Simulation summary

Crystal, Space group, Case, Method, Result, experiment
triclinic H2AlCl5, P1, -, r2SCAN+D3(BJ), lowest optical phonon frequency at Γ (imaginary shown as negative) 46.14 cm^-1, -
kesterite Cu2ZnSnSe4, -, [001] axis strained uniaxially by -3%, r2SCAN, lowest optical phonon frequency at Γ (imaginary shown as negative) 58.93 cm^-1; isotropic average of the lattice thermal conductivity tensor at 300 K 6.870 W m-1 K-1; 300 K lattice thermal conductivity (LTC) transverse to the c axis 6.819 W m-1 K-1; c-axis lattice thermal conductivity at 300 K 6.973 W m-1 K-1; average lattice thermal conductivity of the isotopically pure crystal at 300 K 6.939 W m-1 K-1, "unstrained Cu2ZnSnSe4 (I-4): thermal conductivity = 3.2 W/(m K), thermal conductivity = 3.3 W/(m K) (300 K)"
trigonal ordered WS0.75Se1.25, P3m1, -, r2SCAN+D3(BJ), lowest optical phonon frequency at Γ (imaginary shown as negative) 16.13 cm^-1, -
tetragonal BaCu2O2, I41/amd, -, PBEsol, lowest optical phonon frequency at Γ (imaginary shown as negative) 38.91 cm^-1, -
monoclinic YWN3, P21/m, -, PBEsol, lowest optical phonon frequency at Γ (imaginary shown as negative) 75.32 cm^-1; average high-frequency dielectric constant 7.405; zero-frequency electronic refractive index (directional average) 2.721, -
V2CSn MAX phase, P63/mmc, -, PET-OMat-S (machine-learned potential), lowest optical phonon frequency at Γ (imaginary shown as negative) 70.43 cm^-1, -
monoclinic ordered CdS0.75Te0.25, Cm, -, HSE06, lowest optical phonon frequency at Γ (imaginary shown as negative) 34.57 cm^-1, -
orthorhombic ordered In0.25Ga0.75P0.25Sb0.5As0.25, Pmm2, [001] axis strained uniaxially by -2%, PBEsol, lowest optical phonon frequency at Γ (imaginary shown as negative) 51.30 cm^-1, -
TiAs, P-6m2, -2% biaxial strain in the (0001) plane, LDA, lowest optical phonon frequency at Γ (imaginary shown as negative) 259.4 cm^-1, -
orthorhombic HfGaAl, Pmma, -, PET-MAD-S 1.6 (machine-learned potential), lowest optical phonon frequency at Γ (imaginary shown as negative) 68.36 cm^-1, -
K2GaF5, P4/mmm, on the lattice of K2AlF5, r2SCAN+D3(BJ)-ATM, lowest optical phonon frequency at Γ (imaginary shown as negative) 94.20 cm^-1; average high-frequency dielectric constant 1.917; zero-frequency electronic refractive index (directional average) 1.384; birefringence (n_e − n_o) 0.022, -
monoclinic La4N2S3, C2/c, -, r2SCAN, lowest optical phonon frequency at Γ (imaginary shown as negative) 69.45 cm^-1, -
SrTa2O6, P4/mmm, -, r2SCAN, lowest optical phonon frequency at Γ (imaginary shown as negative) 65.18 cm^-1, -
hexagonal SrCu3Si2, P6/mmm, -, vdW-DF2, lowest optical phonon frequency at Γ (imaginary shown as negative) 76.38 cm^-1, -
orthorhombic MnO2, Pnnm, pressurized to 4.5 GPa, PBEsol, lowest optical phonon frequency at Γ (imaginary shown as negative) 188.8 cm^-1, -
hexagonal Ca2Zn2SiAs, P-6m2, -, r2SCAN, lowest optical phonon frequency at Γ (imaginary shown as negative) -58.00 cm^-1, -
CuPt-ordered In0.5Al0.5P, -, -2% (0001) biaxial strain, r2SCAN, lowest optical phonon frequency at Γ (imaginary shown as negative) 80.34 cm^-1; isotropic average of the lattice thermal conductivity tensor at 300 K 44.55 W m-1 K-1; 300 K lattice thermal conductivity (LTC) transverse to the c axis 49.15 W m-1 K-1; c-axis lattice thermal conductivity at 300 K 35.37 W m-1 K-1; average lattice thermal conductivity of the isotopically pure crystal at 300 K 44.75 W m-1 K-1, -
WC-type RuB, -, +2% biaxial (10-10) strain at constant perpendicular cell length, PET-OMAD-S (machine-learned potential), lowest optical phonon frequency at Γ (imaginary shown as negative) 508.6 cm^-1, -
tetragonal CoAgSn4, P4/mmm, at the lattice parameters of CoCuSn4, HSE06, lowest optical phonon frequency at Γ (imaginary shown as negative) 74.15 cm^-1, -
trigonal Ga2BP3, P3m1, -, PET-OMat-S (machine-learned potential), lowest optical phonon frequency at Γ (imaginary shown as negative) 73.96 cm^-1, -
orthorhombic ordered SnS0.6Te0.4, Immm, -, PBEsol, lowest optical phonon frequency at Γ (imaginary shown as negative) -80.76 cm^-1, -
cubic CaSiF6, Fm-3m, -, PET-MAD-S 1.6 (machine-learned potential), lowest optical phonon frequency at Γ (imaginary shown as negative) -43.02 cm^-1, -
monoclinic Ba2CN2Br2, C2/m, -0.5% (001) biaxial strain, r2SCAN, lowest optical phonon frequency at Γ (imaginary shown as negative) 61.44 cm^-1; average high-frequency dielectric constant 3.188; zero-frequency electronic refractive index (directional average) 1.786, -
cubic ScPtPdIn, F-43m, -, HSE06, lowest optical phonon frequency at Γ (imaginary shown as negative) 79.10 cm^-1, -
NbPd2Al, P4/mmm, at 6 GPa, HISS, lowest optical phonon frequency at Γ (imaginary shown as negative) 124.7 cm^-1, -
orthorhombic ordered Cd0.5Hg0.25Zn0.25Se0.25Te0.75, Pmm2, -, r2SCAN, lowest optical phonon frequency at Γ (imaginary shown as negative) 19.49 cm^-1, -
monoclinic Hf3N4, C2/m, -1.5% (001) biaxial strain, PBEsol, lowest optical phonon frequency at Γ (imaginary shown as negative) 101.7 cm^-1, -
cubic TaNiCo4, F-43m, -, r2SCAN, lowest optical phonon frequency at Γ (imaginary shown as negative) 94.18 cm^-1, -
orthorhombic WRuCoCu, Pmmm, -, PET-OMat-S (machine-learned potential), lowest optical phonon frequency at Γ (imaginary shown as negative) 93.82 cm^-1, -
antiperovskite La3InO, Pm-3m, [110] axis strained uniaxially by +2.25%, PBEsol, lowest optical phonon frequency at Γ (imaginary shown as negative) 78.71 cm^-1, -
MgScHf, P4/nmm, -, PBEsol, lowest optical phonon frequency at Γ (imaginary shown as negative) 63.25 cm^-1; phonon-limited in-plane resistivity ρ_ab at 300 K 27.59 micro-ohm cm; phonon-induced electrical resistivity in the c direction at 300 K 85.78 micro-ohm cm; EPC constant λ 0.418; electronic mean free path at T = 300 K 7.542 nm, -
rhombohedral MnCuS2, R-3m, -, PET-OMat-S (machine-learned potential), lowest optical phonon frequency at Γ (imaginary shown as negative) 78.71 cm^-1, -